DFT results

r²SCAN predicts that GaIr2Mn4Si (P-4m2) has a mean interband ε2 from 800 to 2500 nm of 25.
r2SCAN with HSE06 band edges predicts that an Au3Ag gate electrode on HfO2 (remark: a learned potential made the glass; doubtful) has a hole barrier of 3.34 eV.
r²SCAN predicts that β-HPd has an isotropic shear modulus of 37.9 GPa, an isotropic Young's modulus of 107 GPa, an isotropic Poisson's ratio of 0.405, an elastic constant C11 of 211 GPa, an elastic constant C12 of 176 GPa and an elastic constant C13 of 176 GPa.
r²SCAN predicts that NdPdGe2 (Cmcm) has a states at the Fermi level per eV per atom of its element (Nd 5d) of 0.45, a states at the Fermi level per eV per atom of its element (Pd 4d) of 0.22, a states at the Fermi level per eV per atom of its element (Ge 4s) of 0.048 and a states at the Fermi level per eV per atom of its element (Ge 4p) of 0.25.
r²SCAN predicts that VMnGa5 (Cmmm) has a magnetisation of 0.33 T and a spin polarisation at Fermi level of 16 %.
r²SCAN gives Co2NiSb6 (P-31m) an electrons per atom (filled shells, Sb 5p) of 3.3 and a band centre from the Fermi level (filled shells, Sb 5p) of -3.15 eV.
r2SCAN+U predicts that farringtonite-type Co2MgO8P2 has a quadrupole coupling size (Co) of 68.1 MHz, a highest NQR line (Co) of 14.4 MHz, a field gradient Vzz (P) of -1.05 ×10²¹ V/m² and a field gradient's asymmetry (P) of 0.58.
r2SCAN+U gives B2NiO4 (I-42d) a mean Bader charge (Ni) of 1.38 e, a mean Bader charge (B) of 2.44 e and a mean Bader charge (O) of -1.56 e.
HSE06 predicts that LaZn2HgSi (Fmm2) has a density of states within about 0.4 eV of the Fermi level of 0.213 states/eV per atom and an energy of mixing from LaZn3Si and LaHg3Si in the I4mm structure of -28.14 meV/atom.
r²SCAN predicts that CdGaSbTe (I212121) has a magnetic moment of 0.00 μB per atom.
r²SCAN gives Mo6TiV2(10-11) surface (P-31m) a surface energy of 3.10 J/m².
r²SCAN predicts that CaSiN2 (I-42d) has a largest Pockels coefficient of 3.13 pm/V, a largest n3r of 31.8 pm/V and a largest n3r over the permittivity along the field of 1.81 pm/V.
When O2S (Aea2) is measured, the volume is 18.45 Å³/atom (143 K, diffraction). CHGNet 0.3.0+D3(BJ) (machine-learned potential) gives O2S (P21) a volume of 17.1 Å³ per atom.
r²SCAN gives MgZr3Rh2 (P4mm) a states at the Fermi level of 0.53 per eV per atom.
r²SCAN predicts that AlN4Ta3(100) surface (Pm-3m) (AlTaN2-terminated, with Ta2N2 beneath) has a work function of 3.10 eV.
r2SCAN+U and HSE06 gives Ni2GaSbO6 (R3) a largest longitudinal e of 0.73 C/m², a largest longitudinal d of 3.7 pC/N, a largest shear d of 7.1 pC/N, a size of hydrostatic d of 1.4 pC/N, a largest longitudinal g of 37.9 mV m/N and a largest thickness coupling k2 of 1.7 %.
HSE06+SOC predicts that mobile electrons in half-Heusler AsIrTi has a highest power factor over relaxation time (300 K) of 25 ×10¹⁰ W/(m K² s), a highest power factor over relaxation time (600 K) of 74 ×10¹⁰ W/(m K² s) and a highest power factor over relaxation time (900 K) of 110 ×10¹⁰ W/(m K² s).
r2SCAN+rVV10 gives PaS4Y (C2/m) (remark: without LO-TO splitting) a highest zone-center phonon of 326 cm⁻¹.
r²SCAN predicts that Ba2LaO6Pt (Fm-3m) has a mean field temperature of 231 K, a Curie Weiss temperature of 231 K and a magnon bandwidth of 165 meV.
Experimentally, Ir2O7Sr3 (I4/mmm) has a bulk modulus of 157 GPa (298 K, synchrotron powder XRD in diamond anvil cell). r²SCAN predicts that Ir2O7Sr3 (P2/c) has a bulk modulus of 153 GPa.
r²SCAN gives TaRu5 (Cmmm) a permittivity at 633 nm (ε1) of -6.0 and a permittivity at 633 nm (ε2) of 40.
r2SCAN+rVV10 gives Bi4CdGa4S (R3m) a bulk modulus of 47 GPa.
MS-PBEl predicts that SrAgAuAl3 (P63/mmc) has a volume of 20.2 Å³ per atom.
r2SCAN+U predicts that Rb4Cu3HgF12 (Im-3m) has a sizes of spin moments (with spin-orbit coupling, Cu) of 0.81 μB and a net spin moment (with spin-orbit coupling) of 1.00 μB per formula unit.
rev-vdW-DF2 gives a B dopant on a Te site (B(Te)) in Hf3Te2 (I4/mmm) (25% B doping) a density of states within about 0.4 eV of the Fermi level of 0.597 states/eV per atom.
r²SCAN gives NaPb5Pd3(0001) surface (P6/mmm) a work function of 3.35 eV.
r2SCAN+U gives Ag3CrO8P2 (C2/m) an energy above hull of 3 meV/atom and a density of 5.66 g/cm³.
rVV10 predicts that Br6Ca2Pb (C2/m) (+1.2% biaxial strain parallel to (001)) has a lowest optical phonon at the zone centre (negative if imaginary) of 14.01 cm⁻¹.
r²SCAN gives AgBaInPt (R3m) an absorption of a small sphere in water (400 to 700 nm) of 31 μm²/μm³ and an absorption of a small sphere in water (700 to 1350 nm) of 6.9 μm²/μm³.
r²SCAN predicts that AlMg4Pd5 (P4/mmm) has a unscreened plasma energy of free electrons of 6.35 eV, a least unscreened plasma energy over polarisations of 6.18 eV, a lowest plasmon of 14.81 eV, a plasmonic quality −ε1/ε2 at 633 nm of 1.3, a sunlight absorbed by an opaque piece of 26 % and a daylight through a 10 nm film of 45 %.
r²SCAN predicts that Ba8In3 (P-1) has a states at the Fermi level per eV per atom of its element (Ba 5d) of 0.36, a states at the Fermi level per eV per atom of its element (In 5s) of 0.014 and a states at the Fermi level per eV per atom of its element (In 5p) of 0.32.
r²SCAN predicts that Ba2O6WZn (I4/mmm) (constrained to the Sr2ZnWO6 lattice) has a lowest optical phonon at the zone centre (negative if imaginary) of 132.7 cm⁻¹, a mean electronic relative permittivity of 4.635, a long-wavelength refractive index (mean over directions) of 2.153 and a birefringence (extraordinary less ordinary index) of -0.002.